First-principles data

WC predicts that ZrTiLiIn (space group P4mm, #99) has a calculated Eg of 0.0 eV.

r²SCAN gives Y2Ni3RuGa4 (space group P-4m2) a 11 component of the elastic stiffness tensor in Voigt notation of 184 GPa, a 12 component of the elastic stiffness tensor in Voigt notation of 80.3 GPa, a 13 component of the elastic stiffness tensor in Voigt notation of 110 GPa, a 33 component of the elastic stiffness tensor in Voigt notation of 165 GPa, a 44 component of the elastic stiffness tensor in Voigt notation of 43.0 GPa and a 66 component of the elastic stiffness tensor in Voigt notation of 45.3 GPa.

r2SCAN with HSE06 band edges predicts that the point defect Cu_Ag in AgCuIn2S4 (space group I-42m, #121) (Δμ at the growth limit of lowest defect ΔHf) has a defect formation enthalpy with the Fermi energy at midgap of 0.03 eV.

r2SCAN+rVV10 gives Sr2AlSbTe5 (space group Cmc21, #36) a calculated spin-orbit-corrected direct band-gap energy of 1.41 eV.

HSE06 gives the point defect V_O in kyawthuite (bismuth antimonate) (space group C2/c, #15) (Wyckoff position 8f (0.1, 0.09, 0.96)) (remark: further charges may be stable) a trap level Et − Ev (0/+2) of 2.46 eV, a trap depth Ec − Et (0/+2) of 1.84 eV, a trap level Et − Ev (−2/0) of 3.72 eV and a trap depth Ec − Et (−2/0) of 0.57 eV.

HSE06 gives RbNa2TaSe4 (space group I-42m, #121) a calculated direct band gap of 2.88 eV, a calculated energy gap including spin-orbit interaction of 2.80 eV and a calculated spin-orbit-corrected direct band-gap energy of 2.80 eV.

r2SCAN+rVV10 predicts that a P42/nmc Nb4O5(101)/P-31c Ti3O(10-11) junction has a W_sep of 3.68 J/m², a minimum interfacial distance of 1.94 angstrom and an interfacial contact potential of 0.58 eV.

SCAN predicts that CsCl-type MgAg has a length of lattice vector a of 3.274 angstrom. Experimentally, it has a = 3.313 Å (295 K).